DFT results

When tetragonal AsNdOZn [P4/nmm] is calculated with HSE, the Seebeck coefficient α at 900 K without doping is -180 μV K⁻¹.

When Rb2LiAg3F12 [R-3] is calculated with r²SCAN, the Rb 4p PDOS per atom integrated over occupied states is 6.0, the DOS-weighted average of E − E_VBM over occupied Rb 4p states is -7.03 eV, the Ag 4d PDOS per atom integrated over occupied states is 8.9, the DOS-weighted average of E − E_VBM over occupied Ag 4d states is -2.99 eV, the F 2p PDOS per atom integrated over occupied states is 5.6 and the DOS-weighted average of E − E_VBM over occupied F 2p states is -2.05 eV.

We ran r²SCAN on LiAcO(TeO3) [P21/m] and found that its E_above_hull is 64 meV/atom, its cohesion energy is 4.98 eV atom⁻¹, its crystallographic density Dx is 6.52 g/cc and its ΔHf (incl. SOC) is -2.298 eV atom⁻¹.

When hexagonal CaGaIn [P-6m2] is calculated with r²SCAN, the calculated VBM–CBM gap is 0.00 eV.

When Pm-3m BaNbO3(111) on R-3m YOF(0001) is calculated with r²SCAN+rVV10 (remark: this method failed a lab check: work of separation), the work of separation is 1.00 J m⁻².

When monoclinic La6P2SbSe3 [C2/m] is calculated with r²SCAN+rVV10, the plasma frequency is 3.26 eV, the vF,rms is 5.50 ×10⁵ m/s, the resistivity–mean free path product (ρλ) is 26.7 ×10⁻¹⁶ Ω m², the ωp,min is 2.86 eV, the largest principal plasma frequency is 3.46 eV and the resistivity scaling figure of merit ρλ for the best axis is 24.0 ×10⁻¹⁶ Ω m².

When cubic GdNi7O12 [Im-3] is calculated with r²SCAN+U, the formation energy is -1.30 eV atom⁻¹.

When monoclinic Ni8P2Sb [C2/m] is calculated with r²SCAN, the Ni 3d contribution to N(EF) in states per eV per Ni atom is 0.46, the Sb 5s contribution to N(EF) in states per eV per Sb atom is 0.044, the Sb 5p contribution to N(EF) in states per eV per Sb atom is 0.33 and the P 3p contribution to N(EF) in states per eV per P atom is 0.23.

When Ga substituting for Au in AuAg2 [Fddd] (1 in 8) is calculated with r²SCAN, the N(E) within ~0.4 eV of EF is 0.264 states/eV per atom.

We ran r²SCAN+rVV10 shifted to the HSE06 gap on monoclinic Bi2Cs3S6Sc [C2/m] and found that its calculated absorption onset relative to the band gap is 0.51 eV, its E_onset (direct absorption, α = 10/μm) is 3.13 eV, its α_dir(589 nm) is 0.00 per μm and its ideal solar cell efficiency for a 0.5 μm thick absorber with direct absorption only is 4.4 %.

When tetragonal CHf2InNb [P4/mmm] is calculated with PET-OMat-S (machine-learned potential), the mean atomic volume is 17.9 A^3/atom.

We ran HISS+SOC on tetragonal AlInP2 [I-42d] (+3% biaxial strain in the (001) plane) and found that its calculated direct band gap is 2.253 eV, its strain energy Es is 15.19 meV/atom and its average in-plane stress (tensile positive) is 3.500 GPa. Experimentally, In0.5Al0.5P (zincblende random alloy, F-43m) has a smallest direct gap of 2.6 eV (film, low-temperature optical absorption).

We ran r²SCAN on monoclinic P4Sn [P2_1/c] and found that its Sn 5s contribution to N(EF) in states per eV per Sn atom is 0.040, its Sn 5p contribution to N(EF) in states per eV per Sn atom is 0.21 and its P 3p contribution to N(EF) in states per eV per P atom is 0.11.

When tetragonal O8ScSi2Ta [I-4m2] is calculated with r²SCAN, the max. polar LO freq. is 1120 cm^-1.

We ran r²SCAN+U and HSE06 on rhombohedral Bi2NiO6Y [R3] and found that its maximum longitudinal piezoelectric stress coefficient is 2.35 C m⁻², its maximum longitudinal piezoelectric strain coefficient is 28.8 pC/N, its maximum piezoelectric strain constant in shear is 56.7 pC/N, its hydrostatic d coefficient magnitude is 6.3 pC/N, its maximum longitudinal piezoelectric voltage coefficient is 60.0 mV m/N and its maximum k_t² is 7.6 %.

We ran SevenNet-l3i5 (machine-learned potential) on rhombohedral Al3CuRu4 [R-3m] and found that its stiffness matrix element C44 is 68.34 GPa, its Poisson's ratio (Voigt–Reuss–Hill average) is 0.351, its polycrystalline longitudinal sound velocity is 5.978 km/s, its vt (polycrystal) is 2.860 km/s and its θD from the mean sound velocity is 402.4 K.

We ran r²SCAN+rVV10 on Zr2At3Br3 [P-62m] and found that its mean atomic volume is 37.2 A^3/atom.

We ran r²SCAN+rVV10 on monoclinic SeTeW [Cm] and found that its K0 is 44 GPa.

We ran r²SCAN on the (001) facet of orthorhombic barium dititanate [Pnma] (outermost layer O, subsurface Ba, from the bulk band edges) and found that its surface IP is 6.51 eV.

We ran r²SCAN on hexagonal Ga2Mo3N2 [P-6m2] and found that its K0 is 229 GPa.

When Ta4AlC3 (0001) on a Mg2Ge (111) substrate is calculated with r²SCAN+rVV10 (remark: this method failed a lab check: work of separation), the work of separation is 1.92 J m⁻².

We ran r²SCAN+rVV10 with HSE06 band edges on P6/mmm LaCu2(0001) on Pmn21 Cu2CdSiS4(010) (remark: this method failed a lab check: a barrier's change between two metals on one substrate) and found that its electron Schottky barrier is 0.28 eV and its hole Schottky barrier is 2.07 eV.

When Ru2GeP [P21/m] (spin-orbit: if heavy) is calculated with linear response in r²SCAN, the electron-phonon coupling constant is 0.27.

When interstitial oxygen diffusion in zinc blende aluminum arsenide (q=0) is calculated with RPA+ on r²SCAN's orbitals (remark: The program warned of excitonic_instability at the lowest form or on the highest hop, so an electronic state may not be the lowest; r2SCAN's gap at that k-point is only 0.37 eV in one structure, and the RPA is unsure at small gaps), the Em (3D) is 1.53 eV.

We ran r²SCAN + SOC on monoclinic CdHgSe2 [Cm] (remark: The undoped crystal's own electrons and holes change the coefficient by 10 μV/K or more up to 10¹⁹ per cm³ at 300 K, up to 10¹⁹ at 600 K and up to 10²⁰ at 900 K, and the second set's often at heavier doping and lower temperature too. Those values, of which some even have their sign reversed, hang on the gap, and on giving electrons and holes the same relaxation time. r2SCAN usually makes a gap too narrow. HSE06 gives these bands a gap of 0.54 eV) and found that its σ/τ (no doping, third principal direction, T = 300 K) is 0.17 ×10¹⁸ per Ω m s, its σ/τ (no doping, third principal direction, T = 600 K) is 0.77 ×10¹⁸ per Ω m s and its σ/τ (no doping, third principal direction, T = 900 K) is 1.7 ×10¹⁸ per Ω m s.

We ran r²SCAN on MoCrMn4 [F-43m] and found that its average atomic basin volume of molybdenum from Bader analysis is 18.1 Å3, its average atomic basin volume of chromium from Bader analysis is 12.8 Å3 and its average atomic basin volume of manganese from Bader analysis is 12.9 Å3.

We ran r²SCAN on tetragonal Co2GeZn [P4/mmm] and found that its maximum sphere-projected spin moment is 0.75 μB.

When rhombohedral Ba3NaO6Ta [R-3c] (at 300 K) is calculated with r²SCAN, the force from third-order IFCs as % of that from second-order IFCs at classical thermal displacements is 18, the % of heat-carrying phonon scattering from 4ph processes is 6 and the percentage contribution of tunneling to thermal conductivity is 10.

We ran perturbation theory (r²SCAN) on cubic LiMoO2 [F-43m] and found that its ε∞ (AMSET input) is 6.8.

We ran HSE on tetragonal O6Pd2Te [P4_2/mnm] and found that its calculated VBM–CBM gap is 0.00 eV.

We ran r²SCAN+U on tetragonal Cl6InLiMn [P4_2nm] and found that its ΔE to next VB (same spin) is 0.00 eV.

We ran r²SCAN on hexagonal AsC2Hf4Se [P-6m2] (-1.5% biaxial strain in the (0001) plane) and found that its mean atomic volume is 15.4 A^3/atom.